Calculations on La3AlBr3 (Pm-3m) with GGA-PBEsol yield a 300 K nanowire resistivity for a square cross section 8 nm on a side of 76.8 μΩ cm.
With r²SCAN, we obtain for K2Cd2SnP (P4mm) (remark: the magnetic order is undecided) a magnetic moment per atom of 0.00 μ_B/atom.
With r2SCAN+rVV10, we obtain for Rb2CuTaS4 (Fddd) an atomic volume of 27.5 Å3/atom. As measured, it has a volume of 28.19 Å³/atom (diffraction).
With HSE06, we obtain for HgScCl4 (P-1) a theoretical minimum direct band gap of 3.75 eV.
Calculations on BaCuScTe3 (Cmcm) with an independent-particle absorption spectrum (r2SCAN, shifted to HSE06's gap) (remark: by direct transitions alone, 0.39 eV above the indirect gap) yield a photon energy at α = 1 × 10⁴ cm⁻¹ of 1.30 eV.
With vdW-DF2, we obtain for fcc Ir (Fm-3m) an incompressibility of 262 GPa. In experiments on Ir (Fm-3m), the bulk modulus is 370 GPa (polycrystal, 298 K).
Calculations on NaLuO2 (C2/c) with HSE06 yield a theoretical band-gap energy of 5.60 eV.
With GLLB-SC, we obtain for a freestanding sheet of InGe2SbS5 (+1.2% in-plane biaxial strain) a hole eff. mass (directional harmonic avg.) of 0.810 m₀.
With r²SCAN, we obtain for Ca2Al2(B2O5)(BO3)2 (C2/c) a crystal density of 3.28 g/cc, an energy relative to competing phases of 73 meV/atom and a crystal binding energy relative to isolated atoms of 6.51 eV per atom.
With PET-MAD-S 1.6 (machine-learned potential), we obtain for AuCu3-type YIn3 (Pm-3m) an atomic volume of 24.5 Å3/atom. When it is measured, the volume is 24.33 Å³/atom (diffraction).
With PET-MAD-S 1.6 (machine-learned potential), we obtain for zinc-blende beryllium sulfide (F-43m) (under uniaxial strain of +1.6% in the [111] direction) an atomic volume of 14.6 Å3/atom.
With r²SCAN, we obtain for KTaWO6 (R3m) an atomic volume of 13.3 Å3/atom.
Calculations on Mg3B2 (P63/mmc) with r²SCAN yield an atomic volume of 14.5 Å3/atom.
With GGA-PBEsol, we obtain for Al2PSb (P-4m2) (under uniaxial strain of +0.75% in the [001] direction) (remark: doubtful) an average electron effective mass of 0.26 m₀.
Calculations on lanthanum dialuminide (P6/mmm) with r²SCAN yield a shear modulus μ of 49 GPa and an elastic modulus (E) of 117 GPa.
Calculations on a sheet of α-GeSe (Pnma) (2 layers) with RPBE yield an average electron effective mass of 0.16 m₀.
Calculations on La3SbSe3 (R3c) with HSEsol yield a theoretical band-gap energy of 0.94 eV.
With r2SCAN+rVV10, we obtain for KGe5As5P2 (Pmc21) a static dielectric constant ε0 of 9.1.
With MACE-MPA-0 (machine-learned potential), we obtain for a neutral H interstitial in YSc4N5 (R-3m) (30-atom cell, from the pure elements) a formation enthalpy of 0.34 eV.
Calculations on Mg3S2Se (P-3m1) with MACE-MPA-0 (machine-learned potential) yield an atomic volume of 18.7 Å3/atom.
With r²SCAN, we obtain for MoNiSi (Cmcm) a crystal density of 8.33 g/cc, an energy relative to competing phases of -61 meV/atom, a crystal binding energy relative to isolated atoms of 5.50 eV per atom and a DOS at the Fermi level of 0.52 per eV per atom.
Calculations on Li2AuGa (F-43m) with GGA-PBEsol yield an atomic volume of 14.5 Å3/atom. Measurements on Li2AuGa (F-43m) find a volume of 14.81 Å³/atom (diffraction).
Calculations on Zr4MoSiB2 (I4/mcm) with r²SCAN yield a crystal density of 6.55 g/cc, an energy relative to competing phases of 47 meV/atom, a crystal binding energy relative to isolated atoms of 6.37 eV per atom and a DOS at the Fermi level of 0.67 per eV per atom.
Calculations on Tl2MoSe4 (I-42m) with r²SCAN yield an atomic volume of 34.0 Å3/atom.
Calculations on YSiH (Cmcm) with GGA-PBEsol yield a 300 K nanowire resistivity for a square cross section 8 nm on a side of 31.5 μΩ cm.
With r²SCAN, we obtain for Mg2Cu3Al (R-3m) a magnetic moment per atom of 0.00 μ_B/atom.
With r²SCAN, we obtain for Li4BeGeSi2 (P3m1) a magnetic moment per atom of 0.00 μ_B/atom.
Calculations on monoclinic lithium sulfate with r²SCAN yield an average electron effective mass of 0.63 m₀.
With r2SCAN+rVV10, we obtain for α-molybdenum trichloride (C2/m) a magnetic moment per atom of 0.00 μ_B/atom.
Calculations on Rb3Au3PbSb (R3m) with GGA-PBE yield a magnetic moment per atom of 0.00 μ_B/atom.
With HSE06, we obtain for RbMg4BiAs2 (P4/mmm) a theoretical minimum direct band gap of 1.28 eV.
Calculations on Si3NbN4 (Pm-3m) with GGA-PBEsol yield a lowest zone-center optical phonon frequency (negative if imaginary) of -321.9 cm-1.